{"formula": "Zr2PTe", "sg": "R3m", "xc": "r2SCAN", "density of states at the Fermi energy [per eV per atom]": 0.52}
{"formula": "LaGe", "sg": "No. 63", "xc": "r2SCAN", "ε2 at 0.5 eV excluding the intraband (Drude) term": 28, "ε2 at 0.75 eV excluding the intraband (Drude) term": 24, "ε2 at 1 eV excluding the intraband (Drude) term": 20, "ε2 at 1.25 eV excluding the intraband (Drude) term": 17, "ε2 at 1.5 eV excluding the intraband (Drude) term": 17, "ε2 at 2 eV excluding the intraband (Drude) term": 16}
{"formula": "VNCl4", "sg": "No. 2", "case": "C substituting for N (C_N), 1/6 substitution", "xc": "r2SCAN+D3(BJ)", "total spin magnetic moment of the cell [Bohr magnetons]": 1}
{"formula": "Sr2YAgTe4", "sg": "No. 10", "xc": "r2SCAN", "me* [mₑ]": 0.40}
{"formula": "C6H12Li2O12S2", "sg": "P-1", "xc": "r2SCAN+rVV10", "elastic constant C44 [GPa]": 12.6, "elastic constant C55 [GPa]": 29.0, "elastic constant C66 [GPa]": 17.8, "elastic constant C14 [GPa]": -0.6, "elastic constant C15 [GPa]": -10.7, "elastic constant C16 [GPa]": 12.2}
{"formula": "Ba3V1.5P0.5O8", "sg": "No. 166", "case": "randomly mixed alloy", "xc": "HSE06", "theoretical band gap with SOC [eV]": 5.31, "theoretical Eg^dir [eV]": 5.51, "theoretical bowing parameter b of the energy gap [eV]": 3.50}
{"formula": "Ga2Si2P3Br3", "case": "2D form", "xc": "N12-SX", "theoretical direct gap Eg,dir [eV]": 3.124}
{"formula": "Ba6Ti2Nb10Si8O51", "sg": "P1", "xc": "r2SCAN", "electron DOS effective mass [mₑ]": 5.8, "effective density of states in the conduction band at room temperature [cm⁻³]": 3.5e+20, "energy of the next conduction band above the lowest one [eV]": 0.10, "hole mass [mₑ]": 7.9, "valence-band density-of-states effective mass [mₑ]": 9.7, "effective valence band density of states (300 K) [cm⁻³]": 7.6e+20}
{"formula": "Ti3Mn2In", "sg": "No. 123", "xc": "PBEsol+DMFT at 600 K with a fixed double counting", "share of the density of states projected onto magnetic ions at the poorer gap edge in dynamical mean-field theory (0 if there is no gap or a wide band sets it) [%]": 0.00}
{"formula": "Mg3Pd2Ga7", "sg": "No. 15", "xc": "r2SCAN", "worst-axis resistivity scaling figure of merit ρ0 × λ [×10⁻¹⁶ Ω m²]": 32.4}
{"formula": "calcite-type FeBO3", "xc": "r2SCAN+U", "mean Fe spin moment together with the spin it induces in its surroundings [Bohr magnetons]": 5}
{"formula": "LaFe4P12", "sg": "No. 204", "xc": "r2SCAN", "plasma energy [eV]": 1.63, "root mean square (RMS) electron velocity on the Fermi surface [×10⁵ m/s]": 1.71, "λ × ρ0 [×10⁻¹⁶ Ω m²]": 36.6}
{"formula": "Pb3CdSn2S6", "sg": "No. 38", "xc": "HSE06", "volume [Å3/atom]": 25.3}
{"formula": "ordered Ga0.75Al0.25As0.75Sb0.25", "sg": "No. 160", "case": "shear strain of +1.2% between the [0001] and [1-100] directions", "xc": "PET-OMat-S+D3(BJ) (machine-learned potential)", "lowest optical phonon frequency at Γ (imaginary shown as negative) [cm-1]": 39.96}
{"formula": "LaFeO3(001)/hexagonal Si3N4(10-10) heterojunction", "xc": "r2SCAN+rVV10 with HSE06 band edges", "valence-band edge of LaFeO3 above that of Si3N4 [eV]": -1.62, "conduction-band edge of LaFeO3 above that of Si3N4 [eV]": -3.75}
{"formula": "LiTa3O8", "sg": "C2/c", "case": "interstitial O", "xc": "HSE06", "(4+/3+) CTL above the VBM [eV]": 0.14, "(4+/3+) CTL below the CBM [eV]": 4.84, "(3+/2+) CTL above the VBM [eV]": 0.66, "(3+/2+) CTL below the CBM [eV]": 4.32, "(2+/+) CTL above the VBM [eV]": 1.42, "(2+/+) CTL below the CBM [eV]": 3.56}
{"formula": "MgBe2Te3", "sg": "No. 9", "xc": "r2SCAN", "E_form [eV per atom]": -0.62}
{"formula": "Mg3WN3", "sg": "No. 63", "case": "at 300 kelvin", "xc": "r2SCAN", "median free path ℓ of the phonons that carry heat [nm]": 72, "median phonon group velocity (heat-carrying modes) [km s⁻¹]": 3.5, "median phonon scattering time for heat-carrying modes [ps]": 18}
{"formula": "TaMo2O6 (110)", "sg": "No. 102", "xc": "r2SCAN+U", "energy of adsorption of NH3 at a metal or metalloid ion site [eV]": -1.53}
{"formula": "Mg2CoIr5B2", "sg": "No. 127", "xc": "r2SCAN", "Mg RMS displacement per axis at 0 K [angstrom]": 0.054, "Co RMS displacement per axis at 0 K [angstrom]": 0.038, "Ir RMS displacement per axis at 0 K [angstrom]": 0.028, "B RMS displacement per axis at 0 K [angstrom]": 0.057}
{"formula": "Mn2HfTe4", "sg": "C2/m", "xc": "r2SCAN+rVV10", "F_vib(50 K) [meV/atom]": 19, "F_vib(100 K) [meV/atom]": 13, "F_vib(200 K) [meV/atom]": -15, "F_vib(298 K) [meV/atom]": -55, "F_vib(600 K) [meV/atom]": -220, "F_vib(1000 K) [meV/atom]": -499}
{"formula": "FeCo2Zn", "sg": "P4/mmm", "xc": "r2SCAN + spin-orbit coupling", "mL(Co) with spins along the c direction [Bohr magnetons]": 0.055, "orbital contribution to the Co magnetic moment with spins oriented along the a axis [Bohr magnetons]": 0.066}
{"formula": "SrPd6Ge4", "sg": "No. 187", "xc": "r2SCAN", "ε2 at 3 eV excluding the intraband (Drude) term": 12, "ε2 at 5 eV excluding the intraband (Drude) term": 6.8}
{"formula": "K3Li2VF8", "sg": "No. 164", "xc": "r2SCAN+U", "effective valence band density of states (300 K) [cm⁻³]": 1.6e+21, "VB1–VB2 splitting in the spin channel of the VBM [eV]": 0.00, "absolute energy difference between the majority- and minority-spin VBMs [eV]": 1.33}
{"formula": "Na2S2O7", "sg": "No. 2", "case": "neutral O vacancy (VO) (site 2 of 7), 44-atom supercell", "xc": "TASK", "theoretical maximum gap around the Fermi energy [eV]": 6.049, "theoretical energy gap between occupied and unoccupied states [eV]": 6.049}
{"formula": "ScCu4Sn", "sg": "F-43m", "xc": "r2SCAN", "mean atoms-in-molecules (AIM) basin volume for Sc [Å³]": 11.0, "mean atoms-in-molecules (AIM) basin volume for Cu [Å³]": 13.7, "mean atoms-in-molecules (AIM) basin volume for Sn [Å³]": 21.4}
{"formula": "rock-salt HgS", "sg": "Fm-3m", "xc": "r2SCAN", "volume [Å3/atom]": 21.2, "experiment": "HgS (F-43m): volume 25.05 Å³/atom (diffraction)"}
{"formula": "La2AgZn3Ge4", "sg": "No. 115", "xc": "r2SCAN", "ε2 at 0.5 eV excluding the intraband (Drude) term": 28, "ε2 at 0.75 eV excluding the intraband (Drude) term": 31, "ε2 at 1 eV excluding the intraband (Drude) term": 29, "ε2 at 1.25 eV excluding the intraband (Drude) term": 32, "ε2 at 1.5 eV excluding the intraband (Drude) term": 28, "ε2 at 2 eV excluding the intraband (Drude) term": 25}
{"formula": "BiInO4", "sg": "No. 13", "case": "free carriers (electrons)", "xc": "r2SCAN + spin-orbit coupling", "remark": "The undoped crystal's own electrons and holes change the coefficient by 10 μV/K or more up to 10¹⁹ per cm³ at 600 K and up to 10¹⁹ at 900 K, and the second set's often at heavier doping and lower temperature too. Those values hang on the gap, and on giving electrons and holes the same relaxation time. r2SCAN usually makes a gap too narrow. HSE06 gives these bands a gap of 1.16 eV", "peak relaxation-time-normalized power factor at room temperature [×10¹⁰ W/(m K² s)]": 1.4, "peak relaxation-time-normalized power factor at 600 K [×10¹⁰ W/(m K² s)]": 3.9, "peak relaxation-time-normalized power factor at 900 K [×10¹⁰ W/(m K² s)]": 7.0}
{"formula": "ScIr2Sn2", "sg": "Pmmn", "xc": "r2SCAN", "DOS at EF with SOC [per eV per atom]": 0.28}
{"formula": "SrRuIrP2", "sg": "No. 119", "xc": "r2SCAN", "spectral width of the hyperbolic regime [eV]": 0.00, "average interband ε₂ between 800 and 2500 nm": 9.6}
{"formula": "CeO2(110) with a BiFeO3(11-20) overlayer", "xc": "r2SCAN+rVV10", "interface separation energy [J/m²]": 1.70, "shortest nearest-neighbor distance across the interface [angstrom]": 2.19, "dipole-induced potential shift at the interface [eV]": 0.07}